Formula	Symmetry	Case	Functional	Volume [Å³/atom]	observed
RbCuTe (rubidium copper telluride)	Cmcm, No. 63	-	r²SCAN+rVV10	36.7	-
CaRu₃B₂ (calcium ruthenium boride)	P6/mmm, No. 191	-	DFT (PBEsol)	12.9	-
SnHfO₄ (tin hafnium oxide)	Cmmm, No. 65	-	DFT (PBE)	12.7	-
HoWN3	C2/c	no spin	DFT (PBE)	15.5	-
AgSnSb3Te3	R3m	-	r²SCAN+rVV10	28.9	-
Mn₂CoNiAs₂ (manganese cobalt nickel arsenide)	P4̄m2, No. 115	-	DFT (r2SCAN)	14.4	-
B1 HNa	-	-	DFT (PBE)	14.2	volume 14.53 Å³/atom (diffraction)
Ba₂O₆PdTe	Fm3̄m, No. 225	-	DFT (r2SCAN)	14.2	-
SSeSi	Pna2₁, No. 33	-	r²SCAN+rVV10	23.5	-
Cu₃Ru₇O₂₀ (copper ruthenium oxide)	Cmmm, No. 65	-	DFT (r2SCAN)	10.3	-
KNbO₂ (potassium niobium oxide)	P6₃/mmc, No. 194	-	PET-OMAD-S (machine-learned potential)	12.4	-
Cs₄SeTe₃Zr	P2₁/m, No. 11	-	r²SCAN+rVV10	44.7	-
U₄ZrC₃ (uranium zirconium carbide)	R3̄m, No. 166	-	DFT (r2SCAN)	15.2	-
Ti-Ag-Pt compound TiAgPt₂	P6̄m2, No. 187	-	DFT (LDA)	15.0	-
Sm4Fe3TiO12	P-1	-	r²SCAN+U	11.8	-
LaNi₂Si₂ (lanthanum nickel silicide)	I4/mmm, No. 139	-	DFT (PBE)	16.4	-